Promethium (Pm) has an ionization energy of 5.58 eV. Tables give the ionization energy of samarium (Sm) as 5.64 eV. In the gas phase, europium (Eu) has an ionization energy of 5.67 eV as a free atom. What is the ionization energy of gadolinium (Gd)? It is 6.15 eV. Terbium (Tb) has an ionization energy of 5.86 eV. The element dysprosium (Dy) has an ionization energy of 5.94 eV.